Simulation summary

1. hexagonal gallium(II) sulfide: HSE theoretical band gap 2.3 eV; vs measured: band gap 2.59 eV (beta polytype, hexagonal, 77 K)
2. TiW2S3Se3 (space group P3m1): HSE theoretical band gap 0.0 eV
3. CsCl-type osmium monosilicide: GGA-PBEsol theoretical band gap 0.0 eV; vs measured: OsSi (cubic FeSi type, P213): band gap 0.34 eV (300 K)
4. Sr2ZnN2 (space group I4/mmm): HSE theoretical band gap 1.7 eV
5. Ag4O3 (space group I41/amd), NSP calculation: r²SCAN theoretical band gap 0.0 eV
6. Co4AlGa3 (space group Im-3m): LDA theoretical band gap 0.0 eV
7. CsSiBr3 (space group R3m): HSE theoretical band gap 1.6 eV
8. Ge3Se2Br2 (space group P21): HSE theoretical band gap 1.5 eV
9. AgCl2 (space group Pnnm): r²SCAN theoretical band gap 0.3 eV
10. Pb2CdS2Se (space group P-3m1): GW (G₀W₀@PBE) theoretical band gap 1.0 eV
11. alpha-aluminum trifluoride: HSE theoretical band gap 10.3 eV; vs measured: band gap 11.0 eV (approximate value)
12. PrB2O4Cl (space group P-1): r²SCAN+rVV10 (remark: 4f levels left out) theoretical band gap 5.7 eV
13. AlB3N3P (space group Cm), +2% equibiaxial strain in (001): HSE06@PBE theoretical band gap 1.9 eV
14. RbAu (space group Pm-3m): GGA-PBE theoretical band gap 0.4 eV
15. PbICl (space group P4/nmm): HSE theoretical band gap 3.5 eV
16. CoMnPN3 (space group Cc): r²SCAN+rVV10 theoretical band gap 1.0 eV
17. fluorite-type strontium chloride (space group Fm-3m), Pbcn starting configuration: HSE theoretical band gap 6.8 eV; vs measured: band gap 7.5 eV (Cl K and L2)
18. PbLu2O4 (space group Cmcm): HSE theoretical band gap 3.6 eV
19. Li6BeO4 (space group Cmcm): HSE theoretical band gap 7.1 eV
20. BaIn2Sb2 (space group P63/mmc): HSE theoretical band gap 0.0 eV
21. CsNaS (space group P4/nmm), at a pressure of 1.5 GPa: HSE06@PBE theoretical band gap 3.7 eV
22. InAlSb2 (space group P-4m2), -0.75% equibiaxial strain in (001): HSE theoretical band gap 1.3 eV
23. Na5Fe3O8 (space group P-1): r²SCAN+U theoretical band gap 0.7 eV
24. α-quartz SiO2 (space group P3221), (0001) surface, 7.3 Å film: HSE06@PBE theoretical band gap 5.5 eV; vs measured: bulk SiO2 (quartz, P3121): band gap 9.0 eV (approximate)